monoclinic Zn₄Cd₃SSe₆ in Cm, No. 8 was studied in SOGGA, where its calculated widest gap in the density of states around EF equals 0.765 eV and its calculated HOMO-LUMO energy gap ΔEHL equals 0.765 eV.

H(O) (site 1 of 2) in hexagonal silica in P6₃22, No. 182 (1-in-24 replacement) was studied in TASK, where its calculated widest gap in the density of states around EF equals 4.069 eV and its calculated HOMO-LUMO energy gap ΔEHL equals 2.748 eV. In experiments on undoped SiO2 (quartz, P3121), the band gap is 9.0 eV (approximate).

Vanadium replacing Si in orthorhombic Cu₂SiS₃ in Cmc2₁, No. 36 (1-in-6 replacement) was studied in GW (G₀W₀@r²SCAN) (remark: doubtful), where its calculated widest gap in the density of states around EF equals 0.878 eV. Measurements on undoped Cu2SiS3 (Cc) find a band gap of 2.56 eV (powder).

LiBa2ReN4 in P21/m was studied in r²SCAN+D3(BJ), where its calculated widest gap in the density of states around EF equals 2.198 eV and its calculated HOMO-LUMO energy gap ΔEHL equals 2.198 eV.

P(Al) (6-fold site) in theta-alumina in C2/m, No. 12 (1-in-12 replacement) was studied in DFT (LDA), where its calculated widest gap in the density of states around EF equals 2.902 eV and its calculated HOMO-LUMO energy gap ΔEHL equals 2.902 eV. In experiments on undoped Al2O3 (θ, C2/m), the band gap is 7.4 eV.

Within DD-RSH-CAM, a neutral Sn interstitial in SnSiO3 in R-3 (30-atom cell) (remark: doubtful) is found to have a calculated widest gap in the density of states around EF of 1.695 eV.

Oᵢ⁰ in cubic manganese chromium selenide MnCr₂Se₄ in Fd-3m, No. 227 (supercell of 28 atoms) was studied in DFT-HSE06, where its calculated widest gap in the density of states around EF equals 1.085 eV, its calculated HOMO-LUMO energy gap ΔEHL equals 1.085 eV, its net magnetic moment of the simulation cell (spin only) equals 44 Bohr magnetons and its largest local magnetic moment (spin contribution) equals 4.449 Bohr magnetons.

Within DFT-HSE06, an ultrathin sheet of nickel diselenide is found to have a calculated widest gap in the density of states around EF of 0.545 eV and a calculated HOMO-LUMO energy gap ΔEHL of 0.545 eV.

A neutral Mn-on-Cl antisite in a sheet of CaMnCl6 (32-atom cell) was studied in WC (remark: doubtful: a label or description may not fit the structure that was computed), where its calculated widest gap in the density of states around EF equals 0.494 eV and its calculated HOMO-LUMO energy gap ΔEHL equals 0.090 eV.

Within DFT-PBEsol, Sb substituting for Si in SrTiSi2O7 in Cmcm (1 in 8) (remark: doubtful) is found to have a calculated widest gap in the density of states around EF of 1.702 eV.

Ti substituting for In in MgAg2InF7 in Imma (1 in 4) was studied in DFT-r2SCAN (remark: doubtful: the moment doesn't fit the electron count, so bands are partly filled on this k-mesh), where its calculated widest gap in the density of states around EF equals 1.923 eV and its calculated HOMO-LUMO energy gap ΔEHL equals 0.000 eV.

W substituting for Lu in zircon-type LuVO4 in I41/amd (25% W) was studied in rev-vdW-DF2+U, where its calculated widest gap in the density of states around EF equals 1.343 eV and its calculated HOMO-LUMO energy gap ΔEHL equals 0.438 eV. When undoped LuVO4 (I41/amd) is measured, the band gap is 3.8 eV (single crystal).

Within r²SCAN+D4, As(Se) in tetragonal gold gallium selenide AuGaSe₂ in P4₂/m, No. 84 (1-in-16 replacement) (remark: doubtful: it relaxed to a cell whose proportions differ from the given one's by over 8%) is found to have a calculated widest gap in the density of states around EF of 1.372 eV and a calculated HOMO-LUMO energy gap ΔEHL of 0.734 eV.

Within DFT-HSE06, Pb(Cu) in orthorhombic copper mercury indium sulfide CuHg₂InS₄ in Pmn2₁, No. 31 (1-in-4 replacement) is found to have a calculated widest gap in the density of states around EF of 0.935 eV and a calculated HOMO-LUMO energy gap ΔEHL of 0.000 eV.

A Br-on-As substitution in β-As2Te3 in R-3m, No. 166 (on 1 of 14 sublattice sites) was studied in HSE06+D3(BJ), where its calculated widest gap in the density of states around EF equals 0.264 eV and its calculated HOMO-LUMO energy gap ΔEHL equals 0.264 eV. When undoped As2Te3 (amorphous) is measured, the optical gap is 0.83 eV (298 K, Tauc gap).

Hf(W) in scheelite-type barium tungstate in I4₁/a, No. 88 (1-in-8 replacement) was studied in DFT-HSE06, where its calculated widest gap in the density of states around EF equals 4.341 eV, its calculated HOMO-LUMO energy gap ΔEHL equals 0.000 eV, its net magnetic moment of the simulation cell (spin only) equals 2 Bohr magnetons and its largest local magnetic moment (spin contribution) equals 0.461 Bohr magnetons.

Cl(Br) in tetragonal PbCs₂GeBr₆ in I4/mmm, No. 139 (1-in-18 replacement) was studied in DFT-r2SCAN, where its calculated widest gap in the density of states around EF equals 1.402 eV and its calculated HOMO-LUMO energy gap ΔEHL equals 1.402 eV.

A neutral Nb-on-Mo antisite (site 2 of 2) in a sheet of NbMo2Se6 (27-atom cell) was studied in DFT-r2SCAN (remark: doubtful: the moment doesn't fit the electron count, so bands are partly filled on this k-mesh), where its calculated widest gap in the density of states around EF equals 0.827 eV and its calculated HOMO-LUMO energy gap ΔEHL equals 0.000 eV.

V(Al)⁰ (next to 1 N) in tetragonal Al₅NP₄ in I-4, No. 82 (supercell of 30 atoms) was studied in GW (G₀W₀@r²SCAN), where its calculated widest gap in the density of states around EF equals 0.964 eV and its calculated HOMO-LUMO energy gap ΔEHL equals 0.964 eV.

monoclinic titanium manganese oxide TiMnO₄ in P2/c, No. 13 was studied in BEEF-vdW (remark: not the ground state), where its calculated widest gap in the density of states around EF equals 0.742 eV and its calculated HOMO-LUMO energy gap ΔEHL equals 0.742 eV.

A neutral N vacancy (next to 6 Sc) in Sc3In2GaN6 in P-3m1 (36-atom cell) was studied in DFT-PBEsol, where its calculated widest gap in the density of states around EF equals 0.558 eV and its calculated HOMO-LUMO energy gap ΔEHL equals 0.000 eV.

Within r²SCAN+D3(BJ)-ATM, O(N) in a sheet of AlB₂N₃ (8.33% O substitution) is found to have a calculated widest gap in the density of states around EF of 3.970 eV and a calculated HOMO-LUMO energy gap ΔEHL of 0.226 eV.

Within r²SCAN+rVV10, tetragonal Nb-Co-Ga-Bi compound Nb₂Co₂GaBi in I-42d, No. 122 is found to have a calculated widest gap in the density of states around EF of 1.105 eV and a calculated HOMO-LUMO energy gap ΔEHL of 1.105 eV.

V(Se)⁰ in orthorhombic Pb₄SSe₂Te in Cmmm, No. 65 (supercell of 32 atoms) was studied in DFT-HSE06, where its calculated widest gap in the density of states around EF equals 0.450 eV and its calculated HOMO-LUMO energy gap ΔEHL equals 0.450 eV.

Within Hartree-Fock, a neutral Si-on-Ge antisite in Sn2GeSi9 in Pmm2 (48-atom cell) is found to have a calculated widest gap in the density of states around EF of 5.568 eV and a calculated HOMO-LUMO energy gap ΔEHL of 5.568 eV.

Within B3PW91, BaPdS2 in Cmcm is found to have a calculated widest gap in the density of states around EF of 1.679 eV and a calculated HOMO-LUMO energy gap ΔEHL of 1.679 eV.

Sb(V) in scheelite-type yttrium orthovanadate (1-in-4 replacement) was studied in DFT-HSE06, where its calculated widest gap in the density of states around EF equals 4.466 eV and its calculated HOMO-LUMO energy gap ΔEHL equals 4.466 eV. In the lab, undoped YVO4 (zircon, I41/amd) shows a band gap of 3.8 eV (single crystal, optical absorption and reflectance).